GaO (space group Imm2), +1% uniaxial strain along [010], other dimensions held
functional: r²SCAN
remark: without LO-TO splitting
maximum zone-center phonon frequency (no LO-TO splitting): 643 cm-1

InGaAl4P2Sb4 (space group Cm, No. 8)
functional: r²SCAN
remark: without LO-TO splitting
maximum zone-center phonon frequency (no LO-TO splitting): 427 cm-1

LiO2Cl (space group Cmcm, No. 63), at 2 GPa
functional: rVV10
remark: without LO-TO splitting
maximum zone-center phonon frequency (no LO-TO splitting): 776 cm-1

Zr2InAl (space group P4/mmm, No. 123), -0.5% isotropic strain within the (100) plane
functional: HSE
remark: without LO-TO splitting
maximum zone-center phonon frequency (no LO-TO splitting): 307 cm-1

CaMgAu2In2 (space group P-3m1)
functional: HSE
remark: without LO-TO splitting
maximum zone-center phonon frequency (no LO-TO splitting): 204 cm-1

W3Se4Te2 (space group P-3m1, No. 164), constrained to the Zr3Se4Te2 lattice
functional: rVV10
remark: without LO-TO splitting
maximum zone-center phonon frequency (no LO-TO splitting): 185 cm-1

NbVB8 (space group C2/m, No. 12)
functional: HSE
remark: without LO-TO splitting
maximum zone-center phonon frequency (no LO-TO splitting): 905 cm-1

CaPtCuGe2 (space group I-4m2, No. 119)
functional: GGA-PBEsol
remark: without LO-TO splitting
maximum zone-center phonon frequency (no LO-TO splitting): 245 cm-1

KNaSmNbO5 (space group P4/nmm, No. 129)
functional: r²SCAN
remark: without LO-TO splitting
maximum zone-center phonon frequency (no LO-TO splitting): 806 cm-1

PtSb2 (space group Fm-3m, No. 225)
functional: GGA-PBEsol
remark: without LO-TO splitting
maximum zone-center phonon frequency (no LO-TO splitting): 138 cm-1
lab value: PtSb2 (Pa-3): highest zone-centre phonon = 202 cm⁻¹ (single crystal, 295 K, far-infrared reflectivity)

MgPd5 (space group P-62m), on the lattice of RuPd5
functional: GGA-PBEsol
remark: without LO-TO splitting
maximum zone-center phonon frequency (no LO-TO splitting): 286 cm-1

PbGe8Si3 (space group P3m1), +2.25% shear strain between [1-100] and [11-20]
functional: GGA-PBEsol
remark: without LO-TO splitting
maximum zone-center phonon frequency (no LO-TO splitting): 378 cm-1

cubic Na3Sb (space group Fm-3m, No. 225), ε_[001] = +1%, uniaxial
functional: GGA-PBEsol
remark: without LO-TO splitting
maximum zone-center phonon frequency (no LO-TO splitting): 168 cm-1

Mn3SiO4F2 (space group Pnma, No. 62)
functional: r2SCAN+U
remark: without LO-TO splitting
maximum zone-center phonon frequency (no LO-TO splitting): 953 cm-1

Cd2Sn2S3Se (space group R3m, No. 160)
functional: GGA-PBEsol
remark: without LO-TO splitting
maximum zone-center phonon frequency (no LO-TO splitting): 236 cm-1

Cu3Au-type Mn3Ge, +2.4% [001] uniaxial strain, lateral dimensions fixed
functional: HSE
remark: doubtful; without LO-TO splitting
maximum zone-center phonon frequency (no LO-TO splitting): 221 cm-1

U2(C2O4)F6·2H2O (space group C2/c, No. 15)
functional: r2SCAN+U
remark: without LO-TO splitting
maximum zone-center phonon frequency (no LO-TO splitting): 3575 cm-1

TiCoZn (space group Cmcm, No. 63)
functional: GGA-PBEsol
remark: without LO-TO splitting
maximum zone-center phonon frequency (no LO-TO splitting): 307 cm-1

zinc blende BeSe (space group F-43m, No. 216), +2.4% isotropic strain within the (111) plane
functional: GFN1-xTB (tight binding)
remark: without LO-TO splitting
maximum zone-center phonon frequency (no LO-TO splitting): 542 cm-1
lab value: BeSe (F-43m): highest zone-centre phonon = 501 cm⁻¹ (film, Raman scattering)

NaGaSeTe (space group I2_12_12_1, No. 24)
functional: SevenNet-0 (machine-learned potential)
remark: without LO-TO splitting
maximum zone-center phonon frequency (no LO-TO splitting): 221 cm-1

AlB2-type ScB2
functional: r²SCAN
remark: without LO-TO splitting
maximum zone-center phonon frequency (no LO-TO splitting): 760 cm-1

MgGeF6 (space group Fm-3m, No. 225)
functional: r²SCAN
remark: has imaginary modes; without LO-TO splitting
maximum zone-center phonon frequency (no LO-TO splitting): 705 cm-1

WPt5 (space group P-62m, No. 189), at 6 GPa
functional: r²SCAN
remark: without LO-TO splitting
maximum zone-center phonon frequency (no LO-TO splitting): 193 cm-1

BaLa2FeN4 (space group Cmcm)
functional: r²SCAN
remark: has imaginary modes; without LO-TO splitting
maximum zone-center phonon frequency (no LO-TO splitting): 657 cm-1

Mn5SiB2 (space group I4/mcm)
functional: r²SCAN
remark: without LO-TO splitting
maximum zone-center phonon frequency (no LO-TO splitting): 632 cm-1

K2PtH6 (space group Fm-3m, No. 225)
functional: r²SCAN
remark: without LO-TO splitting
maximum zone-center phonon frequency (no LO-TO splitting): 2136 cm-1

Cs2CdTiO4 (space group I-4, No. 82)
functional: r2SCAN+D3(BJ)
remark: without LO-TO splitting
maximum zone-center phonon frequency (no LO-TO splitting): 786 cm-1

NbNiGa (space group F-43m, No. 216)
functional: r²SCAN
remark: without LO-TO splitting
maximum zone-center phonon frequency (no LO-TO splitting): 272 cm-1

famatinite Cu3SbS4, +0.8% isotropic strain within the (100) plane
functional: PET-MAD-S 1.6 (machine-learned potential)
remark: without LO-TO splitting
maximum zone-center phonon frequency (no LO-TO splitting): 314 cm-1
lab value: Cu3SbS4 (I-42m): highest zone-centre phonon = 340 cm⁻¹ (nanostructure, micro-Raman)

brucite Mg(OH)2 (space group P-3m1)
functional: r2SCAN+rVV10
remark: has imaginary modes; without LO-TO splitting
maximum zone-center phonon frequency (no LO-TO splitting): 3824 cm-1
lab value: highest zone-centre phonon = 3698 cm⁻¹ (brucite, A2u O-H stretching mode, IR-active)

CaCo2Ga2 (space group I4/mmm)
functional: GGA-PBEsol
remark: without LO-TO splitting
maximum zone-center phonon frequency (no LO-TO splitting): 292 cm-1

CdGeP2 chalcopyrite, +1% biaxial strain parallel to (001), zero out-of-plane strain
functional: GGA-PBEsol
remark: without LO-TO splitting
maximum zone-center phonon frequency (no LO-TO splitting): 367 cm-1